Simulation summary

Au₂S (#224), +1% biaxial strain parallel to (001) by MACE-MPA-0 (machine-learned potential) -> volume per atom 25.1 Å3/atom [measured: unstrained Au2S (Pn-3m): volume = 21.09 Å³/atom (diffraction)]
FeO₆Sr₂Ta (#14) by r2SCAN -> volume per atom 12.5 Å3/atom [measured: volume = 12.57 Å³/atom (diffraction)]
CsPo₂Tl (#140) by r2SCAN+rVV10 -> formation enthalpy -0.56 eV/atom
Mg2Ni3Be (P63/mmc) by r2SCAN -> density ρ 5.26 g/cm^3, cohesive energy (E_coh) 3.75 eV/atom, DOS(E_F) 0.51 per eV per atom
AsRbSe₂ (#12) by HSE06 -> volume per atom 35.3 Å3/atom [measured: AsRbSe2 (C2/c): volume = 32.94 Å³/atom (diffraction)]
HoCu3I6 (Pmn21) by r2SCAN -> total (electronic + ionic) dielectric constant 7.0
CrF₆MgRb₂ (#26) by r2SCAN+U -> density ρ 4.20 g/cm^3, E_compound − E_competing phases 27 meV atom⁻¹
MgPbS₂ (#123) by PBE (remark: doubtful: it includes the strain energy of another functional's geometry) -> ΔH_mix relative to PbS (Fm3̄m) and MgS (Fm3̄m) 177.1 meV atom⁻¹
AlGe₂Sm₂ (#127) by a learned potential, quasi-harmonic to first order, on a structure that the potential relaxed and DFT didn't -> direction-averaged linear CTE at 300 K (MLIP) 14.5 ppm/K, Grüneisen γ (300 K, ML potential) 1.78, thermal pressure coefficient αK_T at 300 K (MLIP) 3.23 MPa/K, a-axis CTE at 300 K (MLIP) 20.1 ppm/K, coefficient of thermal expansion in the b direction at 300 K calculated with a machine learning interatomic potential 20.1 ppm/K, α_c (300 K, MLIP) 3.1 ppm/K
ScCdAsSe (P3m1) by r2SCAN -> net spin moment 0.00 μ_B/atom
epsilon-InSe (P-6m2), sheet, 1 layer by PBE+D3(BJ) -> cleaving energy 0.31 J/m2
LiO₄Os (#12) by r2SCAN -> formation enthalpy -1.31 eV/atom